{"compound": "VC", "space_group": "P63/mmc", "lab value": "VC (Fm-3m): volume 9.14 Å³/atom (diffraction)", "method": "r²SCAN", "volume [Å³/atom]": 9.0}
{"compound": "AlB2-type niobium diboride", "system": "ε_[0001] = +0.5%, uniaxial", "method": "r²SCAN", "volume [Å³/atom]": 9.3}